Calculated properties

1. Mg₂Pd₃Sn (R3̄m): r2SCAN interband ε2 (3 eV) 7.4, interband ε2 (5 eV) 5.6
2. InAsP (P content 56.25%)/Hg₀.₃₁₂₅Cd₀.₂₅Mg₀.₄₃₇₅S₀.₇₅Se₀.₂₅ (substrate: InP(110)): HSE06 + spin-orbit coupling hole barrier from the first layer into the second 1.118 eV, calculated first layer's gap 0.919 eV, calculated second layer's gap 1.964 eV
3. hexagonal GaS(0001) on a rhombohedral UO₂F₂(0001) substrate: r2SCAN+rVV10 work of separation 0.15 J/m², shortest distance across 3.18 Å, interface dipole -0.72 eV
4. orthorhombic barium metasilicate, F_O, 4a site, fractional coordinates 0.24, 0.61, 0.83, growth limit where the defect forms most readily: r2SCAN with HSE06 band edges formation energy with Fermi level at valence band top (charge +1) -3.00 eV, formation energy with Fermi level at valence band top (charge 0) 2.48 eV, formation energy with Fermi level at valence band top (charge -1) 6.24 eV
5. CsRb₂CuCl₅ (I422): r2SCAN+U+rVV10 energy above hull 10 meV/atom, density 3.30 g/cm³
6. dipotassium monosulfide (Fm3̄m): r2SCAN+rVV10 volume 33.2 Å³/atom [observed: volume = 33.65 Å³/atom (diffraction)]
7. PdTe₂/monolayer α-In₂Se₃ (tetrahedral In down) contact: r2SCAN+rVV10 with HSE06 band edges (remark: this method failed a lab check: a barrier's change between two contacts, against spectra) electron barrier 0.674 eV, hole barrier 0.864 eV
8. MgFeSn₂ (Cmcm): r2SCAN largest spin moment within a sphere 2.29 μB